Computed values

zinc-blende GaAs (space group F-43m), +2.4% uniaxial strain along [110] / bond-order (force field) / lowest optical phonon at the zone centre (negative if imaginary): 300.8 cm⁻¹
MoSi2-type Ti2Pd, -1.5% biaxial strain in the (001) plane / MEAM (force field) (remark: doubtful: it relaxed to a cell whose proportions differ from the given one's by over 8%) / lowest optical phonon at the zone centre (negative if imaginary): 191.3 cm⁻¹
PbSn2SSe2 (space group P-3m1) / PBE / lowest optical phonon at the zone centre (negative if imaginary): 28.72 cm⁻¹
hcp rhenium (space group P63/mmc) / vdW-DF-C09 / lowest optical phonon at the zone centre (negative if imaginary): 111.6 cm⁻¹
AlBP2 (space group R3m), -1% uniaxial strain along [11-20] / PBEsol / lowest optical phonon at the zone centre (negative if imaginary): 126.6 cm⁻¹ / mean lattice thermal conductivity at 300 K: 62.76 W/(m K) / lattice thermal conductivity across the c axis at 300 K: 63.73 W/(m K) / lattice thermal conductivity along the c axis at 300 K: 60.82 W/(m K) / mean lattice thermal conductivity at 300 K with a single isotope of each element: 63.69 W/(m K)
double perovskite Ba2MgWO6 (space group Fm-3m), at 2.5 GPa / PBEsol / lowest optical phonon at the zone centre (negative if imaginary): 123.3 cm⁻¹ / mean lattice thermal conductivity at 300 K: 7.109 W/(m K) / mean lattice thermal conductivity at 300 K with a single isotope of each element: 7.197 W/(m K)
InAlP2 (space group P-4m2) / PBEsol / lowest optical phonon at the zone centre (negative if imaginary): 58.08 cm⁻¹ / mean lattice thermal conductivity at 300 K: 25.09 W/(m K) / lattice thermal conductivity across the c axis at 300 K: 29.61 W/(m K) / lattice thermal conductivity along the c axis at 300 K: 16.06 W/(m K) / mean lattice thermal conductivity at 300 K with a single isotope of each element: 25.14 W/(m K)
D022 titanium trialuminide, at 3 GPa / rVV10 / lowest optical phonon at the zone centre (negative if imaginary): 206.1 cm⁻¹
RuPtAgTi (space group F-43m) / PBEsol / lowest optical phonon at the zone centre (negative if imaginary): 131.9 cm⁻¹
PtCu2Al (space group P-3m1) / EAM (force field) / lowest optical phonon at the zone centre (negative if imaginary): 57.27 cm⁻¹
NaInSe2 (space group I4/mcm) / PET-OMAD-S (machine-learned potential) / lowest optical phonon at the zone centre (negative if imaginary): 53.52 cm⁻¹
CuInSSe (space group Cc) / PBE / lowest optical phonon at the zone centre (negative if imaginary): 61.11 cm⁻¹
hexagonal close-packed elemental magnesium, +3% biaxial strain in the (10-10) plane / PBEsol (remark: doubtful) / lowest optical phonon at the zone centre (negative if imaginary): 108.9 cm⁻¹
VAlN2 (space group P-4m2) / PBEsol / lowest optical phonon at the zone centre (negative if imaginary): 237.4 cm⁻¹
disodium telluride (space group Fm-3m) / PBEsol+D3(BJ) / lowest optical phonon at the zone centre (negative if imaginary): 153.9 cm⁻¹
TaCuNiAl (space group P4mm) / PBEsol / lowest optical phonon at the zone centre (negative if imaginary): 137.8 cm⁻¹ / resistivity from phonons at 300 K (in the basal plane): 17.17 μΩ cm / resistivity from phonons at 300 K (along c): 23.43 μΩ cm / electron-phonon coupling constant λ: 0.618 / electrons' mean free path at 300 K: 5.342 nm
rock-salt strontium monoxide (space group Fm-3m), +1% biaxial strain in the (111) plane / PBEsol / lowest optical phonon at the zone centre (negative if imaginary): 196.9 cm⁻¹
titanium (space group P6/mmm), -1% biaxial strain in the (0001) plane / PBEsol / lowest optical phonon at the zone centre (negative if imaginary): 132.6 cm⁻¹ / resistivity from phonons at 300 K (in the basal plane): 43.54 μΩ cm / resistivity from phonons at 300 K (along c): 45.04 μΩ cm / electron-phonon coupling constant λ: 0.480 / electrons' mean free path at 300 K: 3.244 nm; vs experiment: unstrained Ti (P63/mmc): resistivity 48 μΩ cm (single crystal, along c, 273 K), electron–phonon coupling constant 0.38 (by McMillan's formula, from Tc and Debye temperature, mu* = 0.13); unstrained Ti (hcp (α), P63/mmc): resistivity 46.9 μΩ cm (single crystal, in the basal plane, 300 K)
hexagonal InGaO3 (space group P63/mmc), +1.6% uniaxial strain along [0001] / PBEsol / lowest optical phonon at the zone centre (negative if imaginary): 81.82 cm⁻¹ / mean lattice thermal conductivity at 300 K: 20.73 W/(m K) / lattice thermal conductivity along the c axis at 300 K: 17.71 W/(m K) / mean lattice thermal conductivity at 300 K with a single isotope of each element: 20.82 W/(m K)
NaSnAs (space group P63mc) / PET-OMAD-S (machine-learned potential) / lowest optical phonon at the zone centre (negative if imaginary): 32.35 cm⁻¹
rock-salt cadmium monoxide, +1.5% biaxial strain in the (111) plane, other dimensions held / PBE+D3(BJ) / lowest optical phonon at the zone centre (negative if imaginary): 222.1 cm⁻¹
NaNCO (space group R3m) / PBEsol / lowest optical phonon at the zone centre (negative if imaginary): 116.8 cm⁻¹
Ag4CuNiGe2 (space group Pmm2) / MACE-MPA-0 (machine-learned potential) / lowest optical phonon at the zone centre (negative if imaginary): 14.92 cm⁻¹
Ta2WN3 (space group P-62m) / MACE-MPA-0 (machine-learned potential) / lowest optical phonon at the zone centre (negative if imaginary): 54.42 cm⁻¹
HfWCN (space group P3m1) / r²SCAN / lowest optical phonon at the zone centre (negative if imaginary): 118.6 cm⁻¹
Al3P2N (space group P3m1) / PET-OMat-S (machine-learned potential) / lowest optical phonon at the zone centre (negative if imaginary): 90.18 cm⁻¹
MgRu2 (space group Fd-3m) / MACE-MPA-0 (machine-learned potential) / lowest optical phonon at the zone centre (negative if imaginary): -69.03 cm⁻¹
ordered Sn0.2Si0.8C (space group R3m) / SevenNet-l3i5 (machine-learned potential) / lowest optical phonon at the zone centre (negative if imaginary): 96.54 cm⁻¹
delafossite CuInO2 (space group R-3m), +2.25% biaxial strain in the (11-20) plane / r²SCAN / lowest optical phonon at the zone centre (negative if imaginary): 125.7 cm⁻¹
ordered Sn0.5Ge0.25Si0.25 (space group P-4m2) / LDA / lowest optical phonon at the zone centre (negative if imaginary): 62.05 cm⁻¹
HfTaVC2 (space group R3m) / PBEsol / lowest optical phonon at the zone centre (negative if imaginary): 84.98 cm⁻¹ / resistivity from phonons at 300 K (in the basal plane): 49.71 μΩ cm / resistivity from phonons at 300 K (along c): 53.64 μΩ cm / electrons' mean free path at 300 K: 6.894 nm
thallium gallium selenide (space group I4/mcm) / PET-OMAD-S (machine-learned potential) / lowest optical phonon at the zone centre (negative if imaginary): 16.76 cm⁻¹